DFT results

Task: estimate the r²SCAN+rVV10 result for C₁₀H₁₂Co₂N₂O₁₀ (space group No. 14).
Answer: energy above the ground-state hull 148 meV per atom, cohesive energy (E_coh) 4.94 eV/atom and ρ_calc 2.07 g/cm³

Task: estimate the r²SCAN+rVV10 result for MgSO4·5H2O (space group P-1).
Answer: shear modulus 19.2 GPa, elastic modulus (E) 49.7 GPa, Poisson's ratio σ 0.30, ρ_calc 2.00 g/cm³, modulus of hydrostatic compression 40.1 GPa and AU 0.64
Experiment gives MgSO4·5H2O (P-1) a density of 1.93 g/cm³ (pentahydrite, X-ray density).

Q: What does r²SCAN shifted to the HSE06 gap give for RbPb₂YF₈ (space group No. 47)?
A: The long-wavelength refractive index is 1.65, the high-frequency relative permittivity is 2.73, the refractive index at a wavelength of 589 nm is 1.67, the birefringence in the long-wavelength limit is 0.016, the refractive-index anisotropy at 589 nm is 0.017 and the Abbe number is 46.

Q: What does DFT-r2SCAN give for CaTa2Rh3 (space group P4/mmm)?
A: The absolute value of the nuclear quadrupole coupling constant of tantalum is 629 MHz and the Ta NQR frequency ν_NQR (highest line) is 135 MHz.

Task: estimate the DFT-r2SCAN result for Mg3N2 (space group R-3c) (+0.5% uniaxial strain along [0001]).
Answer: lowest zone-centre optic mode frequency (negative when imaginary) 230.9 1/cm, lattice thermal conductivity at 300 K, averaged over x, y and z 16.74 W/(m K), lattice thermal conductivity perpendicular to the c axis at 300 K 16.26 W/(m K), c-axis κ_lat at 300 K 17.71 W/(m K) and direction-averaged lattice contribution to the thermal conductivity at 300 K with every element isotopically pure 17.55 W/(m K)

Task: estimate the DFT-r2SCAN result for Y₃IrPtAgIn₃ (space group No. 174).
Answer: Fermi-level DOS projected onto Y 4d orbitals (per eV per Y atom) 0.81, Fermi-level DOS projected onto Ir 5d orbitals (per eV per Ir atom) 0.41, Fermi-level DOS projected onto Pt 5d orbitals (per eV per Pt atom) 0.18, Fermi-level DOS projected onto Ag 4d orbitals (per eV per Ag atom) 0.050, Fermi-level DOS projected onto In 5s orbitals (per eV per In atom) 0.032 and Fermi-level DOS projected onto In 5p orbitals (per eV per In atom) 0.61

Task: estimate the DFT-r2SCAN result for Ni₂CuSi₂ (space group No. 63).
Answer: ρ_calc 6.80 g/cm³, energy above the convex hull of competing phases 81 meV per atom, cohesive energy (E_coh) 4.81 eV/atom and density of states at the Fermi level 0.35 per eV per atom

Q: What does DFT-HSE06 give for LiNiMnO₄ (space group No. 74)?
A: The computed smallest direct band-gap energy Eg,dir is 2.41 eV.

Q: What does r²SCAN+rVV10 give for (SnO₂)₀.₈₈₃(Al₂O₃)₀.₁₁₇ glass (remark: a learned potential made the glass)?
A: The volumetric mass density is 5.966 g/cm³, the elastic modulus (E) is 126.756 GPa, the average coordination number of the cations is 5.589, the average nearest-neighbor bond length is 2.022 Å and the energy of formation ΔEf is -1.994 eV/atom.

Q: What does BLYP give for 3R-copper(I) chromite?
A: The μ_spin(Cr) is 2.38 Bohr magnetons.
Measurements on it find an ordered moment of 2.8 μB (for Cr, give or take 0.2, the largest moment of an elliptical helix, at 5 K, by neutron diffraction, on a single crystal).

Task: estimate the r²SCAN+U result for Zn₂Ni₃O₈ (space group No. 12).
Answer: bulk-to-shear modulus ratio 3.03, compressional wave velocity 6.57 km/s, shear wave velocity 3.15 km/s, average sound velocity 3.54 km/s, Debye temp. 494 K and minimum lattice thermal conductivity 1.6 W/(m K)

Task: estimate the DFT-r2SCAN result for Mg₂Ni₃As (space group No. 194).
Answer: absolute value of the nuclear quadrupole coupling constant of nickel 11.7 MHz, Ni NQR frequency ν_NQR (highest line) 6.39 MHz, electric field gradient (EFG) Vzz at arsenic nuclei -5.88 ×10²¹ V/m², η of the EFG at As 0.00, absolute value of the nuclear quadrupole coupling constant of arsenic 44.2 MHz and As NQR frequency ν_NQR (highest line) 22.1 MHz

Q: What does DFT-HSE06 give for Ba₃Pb₂(BO₃)₃Br (space group No. 20)?
A: The computed smallest direct band-gap energy Eg,dir is 4.31 eV, the computed band gap with SOC is 3.72 eV and the computed smallest direct gap including spin–orbit coupling (SOC) is 3.78 eV.

Task: estimate the RPBE result for YCu2 (space group Imma).
Answer: average volume per atom 18.7 Å³/atom
Experiment gives it a volume of 18.07 Å³/atom (diffraction).

Q: What does DFT-HSE06 give for C₁₅H₁₄F₂N₂O (space group No. 18)?
A: The computed smallest direct band-gap energy Eg,dir is 5.01 eV and the computed band gap with SOC is 4.72 eV.

Q: What does DFT-PBEsol give for VRh3 (space group Pm-3m) (-1.5% uniaxial strain along [111]) (remark: without LO-TO splitting)?
A: The highest Γ-point phonon frequency is 247 1/cm.

Task: estimate the r²SCAN+U result for NiVF₆ (space group No. 2).
Answer: Ni RMS displacement per axis at 298 K 0.084 Å, V RMS displacement per axis at 298 K 0.077 Å and F RMS displacement per axis at 298 K 0.110 Å

Task: estimate the DFT-r2SCAN result for La₂NHTe (space group No. 119) (T = 600 K).
Answer: grain-interior phonon thermal conductivity parallel to a at 100 nm grain size 2.7 W/(m K), lattice thermal conductivity along the b axis within a single 100 nm grain 2.7 W/(m K) and grain-interior phonon thermal conductivity parallel to c at 100 nm grain size 1.0 W/(m K)

Q: What does DFT-r2SCAN give for Rb2Li2HfS4 (space group C2/m)?
A: The spin-orbit-corrected cohesive energy E_coh is 4.14 eV/atom.

Task: estimate the DFT-r2SCAN result for NaCaHoH₆ (space group No. 174) (remark: 4f levels left out).
Answer: energy above the ground-state hull 0.0 meV per atom and ρ_calc 3.87 g/cm³

Task: estimate the r²SCAN with HSE06 band edges result for the point defect Se_As in LiAsSe₂ (space group No. 9).
Answer: emission FWHM at 300 K for electron capture in charge state 0 0.28 eV

Task: estimate the DFT-r2SCAN result for La₄Pb₃ (space group No. 220).
Answer: F_vib(50 K) 13 meV per atom, F_vib(100 K) 4 meV per atom, F_vib(200 K) -31 meV per atom, F_vib(298 K) -77 meV per atom, F_vib(600 K) -265 meV per atom and F_vib(1000 K) -573 meV per atom

Task: estimate the DFT-HSE06 result for ScInS₂ (space group No. 160) (ε_biax = -3.6% in the (0001) plane, all other strains zero).
Answer: average nearest-neighbor distance 2.680 Å, minimum first-shell coordination distance d_min of S 2.548 Å and maximum first-shell S–neighbour separation r_max 2.551 Å

Task: estimate the r²SCAN+U result for Li₄MnFe₃O₈ (space group No. 12).
Answer: shear modulus 76 GPa and elastic modulus (E) 190 GPa

Task: estimate the DFT-r2SCAN result for luzonite-type InGa₃N₄.
Answer: ρ_calc 6.37 g/cm³, energy above the convex hull of competing phases 53 meV per atom and cohesive energy (E_coh) 4.20 eV/atom

Task: estimate the DFT-r2SCAN result for Sr₂Mg₄Sn₃Bi (space group No. 115).
Answer: interband imaginary permittivity ε″ at 3 eV 20 and interband imaginary permittivity ε″ at 5 eV 4.8

Task: estimate the r²SCAN+U+rVV10 result for HgCrCl3 (space group R-3).
Answer: ħω_p 0.61 eV, rms band velocity at the Fermi level 1.64 ×10⁵ m/s, ρλ 304 ×10⁻¹⁶ Ω m², minimum unscreened plasma frequency 0.22 eV, ωp,max 0.73 eV and electrical resistivity times electron mean free path (ρ·λ) for transport along the best axis 235 ×10⁻¹⁶ Ω m²

Q: What does r²SCAN+rVV10 give for C13H13NO3 (space group P-1)?
A: The hole mass 5° off [111] is 2.0 m0, the hole mass 29° off [101̄] is 16 m0 and the hole effective mass at 18° from the b axis is 40 m0.

Q: What does DFT-r2SCAN give for Pb₅Ge₃O₁₁ (PGO) (space group No. 143)?
A: The elastic tensor component C11 is 68.2 GPa, the elastic tensor component C12 is 25.5 GPa, the elastic tensor component C13 is 16.2 GPa, the elastic tensor component C33 is 85.7 GPa, the elastic tensor component C44 is 20.3 GPa and the elastic tensor component C14 is 0.0 GPa.
Experimentally, Pb5Ge3O11 (P3) has a C11 of 67.8 GPa (298 K, ultrasonic pulse superposition), a C12 of 25.2 GPa (298 K, ultrasonic pulse superposition), a C13 of 17.9 GPa (298 K, ultrasonic pulse superposition), a C33 of 93 GPa (298 K, ultrasonic pulse superposition) and a C44 of 22.4 GPa (298 K, ultrasonic pulse superposition).

Task: estimate the DFT-HSE06 result for RbNa₂AgF₈ (space group No. 2).
Answer: computed smallest direct band-gap energy Eg,dir 2.36 eV

Q: What does HSE06 + spin-orbit coupling give for CdZnTeSe (space group I212121)?
A: The a-axis electrical conductivity per relaxation time σ/τ of the undoped material at 900 K is 0.00056 ×10¹⁸ per Ω m s, the intrinsic b-axis conductivity normalised by the relaxation time τ at 900 K is 0.00057 ×10¹⁸ per Ω m s and the intrinsic c-axis conductivity per unit relaxation time (σc/τ) at T = 900 K is 0.00058 ×10¹⁸ per Ω m s.

Q: What does r²SCAN+U shifted to the HSE06 gap give for NaCaMnO₄ (space group No. 63)?
A: The photon energy hν at the 1 per micron onset of direct absorption is 3.75 eV, the computed absorption edge offset above Eg is 0.17 eV, the photon energy hν at the 10 per micron onset of direct absorption is 3.79 eV, the absorption coefficient at 589 nm from direct transitions is 0.00 per μm and the ideal solar cell efficiency for a 0.5 μm thick absorber with direct absorption only is 0.4 %.